Q: What does PBEsol give for orthorhombic AuPtRuV [Pmmm]?
A: The density of states within about 0.2 eV of the Fermi level is 0.992 states/eV per atom, the mean Fermi velocity is 2.726 10⁵ m/s, the spin polarisation near the Fermi level is 48.01 % and the largest spin moment on one atom is 0.849 μB.

Task: estimate the r2SCAN result for Y3Au2Cd3 [P-62m].
Answer: states at Fermi level with spin-orbit coupling 0.72 per eV per atom

Task: estimate the r2SCAN+SOC result for tetragonal Ni5Fe4 [I4/mmm].
Answer: density of states within about 0.2 eV of the Fermi level 0.889 states/eV per atom, largest spin moment on one atom 2.999 μB and largest orbital moment on one atom, in size 0.050 μB

Task: estimate the vdW-DF-cx result for VMo3 [Fm-3m].
Answer: theoretical band gap 0.00 eV

Q: What does PBEsol give for trigonal PtCo8Nb3 [P3m1]?
A: The density of states within about 0.4 eV of the Fermi level is 1.320 states/eV per atom, the spin polarisation near the Fermi level is -7.15 % and the largest spin moment on one atom is 0.647 μB.

Task: estimate the r2SCAN result for monoclinic Ga2Pd3Ca2 [C2/m].
Answer: absorption of a small sphere in water (400 to 700 nm) 26 μm²/μm³ and absorption of a small sphere in water (700 to 1350 nm) 6.5 μm²/μm³

Task: estimate the r2SCAN+rVV10 result for P6_3/m Si3N4(0001) deposited on F-43m AlP(111)B, fit 2.
Answer: work of separation 2.65 J/m², shortest distance across 1.95 Å and interface dipole 0.581 eV

Task: estimate the HSE06 result for As on Ga's site next to Si on Ga's site in zinc-blende GaAs [F-43m] (remark: the host may rearrange around As_Ga–Si_Ga(-1); at or just beyond a band edge in HSE06).
Answer: transition level above valence band (+1/-1) 1.35 eV and transition level below conduction band (+1/-1) 0.00 eV

Task: estimate the LDA result for orthorhombic InGdBa2Te5 [Cmc2_1].
Answer: volume 33.9 Å³ per atom
Experimentally, it has a volume of 35.32 Å³/atom (153 K, diffraction).

Q: What does HSE06 give for Ba2ZnAs2 [Ibam]?
A: The theoretical band gap is 1.17 eV.

Q: What does optPBE-vdW give for the orthorhombic ZrHf2CN2 (001) surface [Immm] (9.7 Å thin film) (remark: doubtful: it includes the strain energy of another functional's geometry)?
A: The surface energy is 2.86 J/m².

Task: estimate the r2SCAN+rVV10 with HSE06 band edges result for Fd-3m MgAl2O4(110) on Fddd Ag2SeO4(011).
Answer: valence offset (film less substrate) -0.45 eV and conduction offset (film less substrate) 4.78 eV

Q: What does r2SCAN give for monoclinic CuBSeS [Cc]?
A: The strongest Raman line is 316 cm-1, the strongest Raman line percent of area is 13, the strongest Raman line efficiency is 490 ×10⁻⁹ per cm per sr, the total Raman efficiency is 3700 ×10⁻⁹ per cm per sr and the mean electronic permittivity is 8.36.

Task: estimate the r2SCAN result for monoclinic Ag2As2O7 [C2/c].
Answer: electrons per atom (filled shells, O 2p) 5.0 and band centre from the valence band top (filled shells, O 2p) -3.37 eV

Task: estimate the r2SCAN result for trigonal SnGa8In3 [P3m1].
Answer: states at the Fermi level 0.38 per eV per atom

Q: What does HSE06 give for rhombohedral LaNa2RbCl6 [R3]?
A: The theoretical band gap is 6.68 eV.

Q: What does r2SCAN give for trigonal ZnPdSr6 [P-31c]?
A: The cohesive energy is 2.24 eV/atom and the density is 3.17 g/cm³.

Q: What does r2SCAN shifted to the HSE06 gap give for BaYb2O4 [Pnma]?
A: The refractive index at 589 nm (along a) is 1.87, the refractive index at 589 nm (along b) is 1.90 and the refractive index at 589 nm (along c) is 1.88.

Task: estimate the HSE06 result for a titanium–magnesium defect pair (Ti_{Al}–Mg_{Al}) in sapphire (aluminum(III) oxide) (remark: shallow levels aren't counted).
Answer: highest stable charge 1 e and lowest stable charge -2 e

Task: estimate the r2SCAN+U result for monoclinic Ta2NiZn2O8 [C2/c] (remark: without scattering by spins).
Answer: lattice thermal conductivity along a at 300 K by the Boltzmann equation in r2SCAN+U 3.65 W/(m K), lattice thermal conductivity along b at 300 K by the Boltzmann equation in r2SCAN+U 3.95 W/(m K), lattice thermal conductivity along c at 300 K by the Boltzmann equation in r2SCAN+U 6.01 W/(m K), lattice thermal conductivity in its best direction at 300 K by the Boltzmann equation in r2SCAN+U 6.01 W/(m K) and mean lattice thermal conductivity with one isotope of each element at 300 K by the Boltzmann equation in r2SCAN+U 4.56 W/(m K)

Task: estimate the r2SCAN result for trigonal Ca7KSi3O12F3 [P31c].
Answer: hole mass (in the ab plane) 37 m_e and hole mass (along c) 6.2 m_e

Q: What does r2SCAN+rVV10 give for monolayer Sb2Te3 on 1T-TaSe2?
A: The unrelaxed work of separation is 0.293 J/m², the spacing is 3.38 Å and the work function of the contact is 4.85 eV.

Task: estimate the r2SCAN+rVV10 result for glassy Sb11Se82S7 (remark: a learned potential made the glass).
Answer: density 4.40 g/cm³

Task: estimate the r2SCAN+rVV10 result for trigonal NaRbCsSb [P-3m1].
Answer: energy above hull 2 meV/atom, cohesive energy 1.95 eV/atom, density 3.55 g/cm³ and formation energy with spin-orbit coupling -0.565 eV/atom